Calculated properties

At the r²SCAN level, CoSbSe (Pmn2₁, no. 31) shows a shear modulus μ of 77.5 GPa, a Young's modulus (Y) of 188 GPa, a lateral contraction ratio ν of 0.22, a ρ of 7.74 g/cm3, a K of 110 GPa and a universal anisotropy factor AU of 0.29. As measured, CoSbSe (marcasite type, Pnnm) has a density of 7.68 g/cm³ (298 K, X-ray density).
According to PBEsol, Na₆OTe₂ (Fm3̄m, no. 225) has an electron effective mass of 0.15 m_e.
At the r2SCAN+rVV10 level, a (110)-oriented chalcopyrite cadmium silicon diarsenide surface shows a valence band maximum below the vacuum level of 5.45 eV.
According to r²SCAN, Hf₃Zr₂N₄ (C2/m, no. 12) has a formation energy from the elements of -1.73 eV/atom.
According to PBEsol, BN (R3m) has a frequency of the lowest Γ-point optical mode (negative values denote imaginary frequencies) of 286.5 cm-1, a relative permittivity εr (electronic contribution, averaged over directions) of 4.654, an orientationally averaged refractive index in the long-wavelength limit of 2.157 and a birefringence Δn (ne − no) of 0.019. Experimentally, BN (hexagonal layered (hBN), P63/mmc) has a size of the birefringence of 0.9 (single crystal, at 250 nm, optically negative, imaging spectroscopic ellipsometry). Experimentally, BN (phase not stated) has an electronic permittivity of 4.5 (optical dielectric constant). Experimentally, BN (zinc blende, F-43m) has a refractive index of 2.1 (300 K, infrared).
According to r2SCAN with HSE06 band edges, interstitial Si in forsterite (Mg2SiO4) (Pnma) (remark: further charges may be stable) has a ZPL of the conduction-band-to-defect transition (initial charge state +3) of 3.61 eV, a relaxation energy E_rel (electron capture, initial charge +3) of 1.70 eV, a mean energy of the phonons coupled to electron capture by a center of charge +3 of 64 meV, a lower-bound Huang-Rhys factor for capture of an electron by the defect with charge +3 of 26.5, a classical activation energy for non-radiative electron capture by a centre of charge +3 of 0.54 eV and an emission peak energy for radiative electron capture in charge state +3 of 1.91 eV.
At the HSE06 level, ZnSnGePAs (P1, no. 1) shows a theoretical energy gap of 0.38 eV.
At the r2SCAN+rVV10 level, K₂PdP₂ (Cmcm, no. 63) (at T = 300 K) shows an ω at 50% κph accumulation (100 nm grains) of 46 cm-1 and an ω at 90% κph accumulation (100 nm grains) of 134 cm-1.
At the r²SCAN level, barium calcium tungsten oxide (C2/m, no. 12) shows a peak center of the strongest Raman line of 830 cm-1, a percent of the area under the Raman spectrum due to the strongest band of 28, a scattering efficiency of the strongest Raman line of 140 ×10⁻⁹ per cm per sr, a total Raman efficiency S_tot of 510 ×10⁻⁹ per cm per sr and an average ion-clamped dielectric constant of 4.17.
At the r2SCAN+rVV10 with HSE06 band edges level, Si(100) with a Ba₂PdF₆(100) overlayer shows a valence band lineup (Ba₂PdF₆ measured from Si) of -2.50 eV and a conduction band lineup (Ba₂PdF₆ measured from Si) of 0.407 eV.
According to r2SCAN+rVV10, NbMo₃SSe₇ (P3m1, no. 156) ((0001) plane strained biaxially by +1.6%) has a relative change in the (0001) interplanar spacing of -0.655 %.
At the r2SCAN+U level, Ba₂Nb₃WO₁₂ (R3̄m, no. 166) shows a Ba-site Vzz of -1.89 ×10²¹ V/m², an electric field gradient asymmetry η at the barium nucleus of 0.00, a magnitude of CQ(Ba) of 10.8 MHz, a highest zero-field quadrupole resonance frequency of the Ba nuclei of 5.39 MHz, a Nb-site Vzz of -4.69 ×10²¹ V/m² and an electric field gradient asymmetry η at the niobium nucleus of 0.01.
At the PBEsol level, a (130)-oriented Hf₂TiPt₃Zn₃ surface (Cmcm, no. 63) shows a surface energy γ of 1.75 J m-2.
At the r2SCAN+rVV10 level, Y₆GaTe₅ (C2/m, no. 12) shows a DOS(EF) of 0.43 per eV per atom.
At the PBEsol level, Heusler MnCo₂Sn (under uniaxial strain of +3% in the [110] direction) (remark: without LO-TO splitting) shows a highest Γ-point phonon frequency of 256 cm-1.
According to r²SCAN, CaScMg4 (F-43m) has a compression modulus of 39 GPa.
At the r2SCAN+rVV10 with HSE06 band edges level, the Hf₂Si(101)/La₂Hf₂O₇(110) contact (remark: this method failed a lab check: a barrier's change between two metals on one substrate) shows an n-type Schottky barrier height of 1.73 eV and a p-type Schottky barrier height of 4.17 eV.
According to r²SCAN, TaMn₄Ir (F4̄3m, no. 216) has a CIELAB lightness of 82, a color coordinate a* of 1, a colour coordinate b* of 4 and a CIE 1976 a,b chroma of 4.
According to r²SCAN, Ag₂Au₇Ga₂ (Immm, no. 71) has a compression modulus of 122 GPa.
At the PBEsol level, Ag₃SiF₇ (Cm, no. 8) shows a theoretical max. energy gap near EF of 1.201 eV and a theoretical E_LUMO − E_HOMO of 1.062 eV.
At the HSE06 level, PdPt3Si4 (P-1) (-1.5% uniaxial strain along [100]) shows a D(E) averaged from about 0.4 eV below to about 0.4 eV above EF of 0.197 states/eV per atom, an energy relative to the unstrained structure of 2.392 meV atom⁻¹ and a uniaxial tensile stress (negative in compression) of -3.314 GPa.
At the r²SCAN level, NaBi₂TaO₆ (R3, no. 146) ((101̄0) plane strained biaxially by +1.5%) shows a frequency of the lowest Γ-point optical mode (negative values denote imaginary frequencies) of 72.83 cm-1, a relative permittivity εr (electronic contribution, averaged over directions) of 4.970 and an orientationally averaged refractive index in the long-wavelength limit of 2.229.
According to r²SCAN, AlPO4 (C2) has a C11 of 19.5 GPa, a C12 of 5.9 GPa, a C13 of 4.6 GPa, a C22 of 44.2 GPa, a C23 of -6.0 GPa and a C33 of 31.7 GPa.
At the r2SCAN + SOC level, La4YN5 (I4) (remark: The undoped crystal's own electrons and holes change the coefficient by 10 μV/K or more up to 10¹⁹ per cm³ at 600 K and up to 10²⁰ at 900 K, and the second set's often at heavier doping and lower temperature too. Those values, of which some even have their sign reversed, hang on the gap, and on giving electrons and holes the same relaxation time. r2SCAN usually makes a gap too narrow. HSE06 gives these bands a gap of 0.92 eV) shows an intrinsic a-axis conductivity per unit relaxation time (σa/τ) at room temperature of 0.00041 ×10¹⁸ per Ω m s, an intrinsic a-axis conductivity per unit relaxation time (σa/τ) at T = 600 K of 0.11 ×10¹⁸ per Ω m s, an intrinsic a-axis conductivity per unit relaxation time (σa/τ) at T = 900 K of 0.93 ×10¹⁸ per Ω m s, a relaxation-time-normalized electrical conductivity of the undoped crystal parallel to the c axis at room temperature of 0.00016 ×10¹⁸ per Ω m s, a relaxation-time-normalized electrical conductivity of the undoped crystal parallel to the c axis at 600 K of 0.044 ×10¹⁸ per Ω m s and a relaxation-time-normalized electrical conductivity of the undoped crystal parallel to the c axis at 900 K of 0.36 ×10¹⁸ per Ω m s.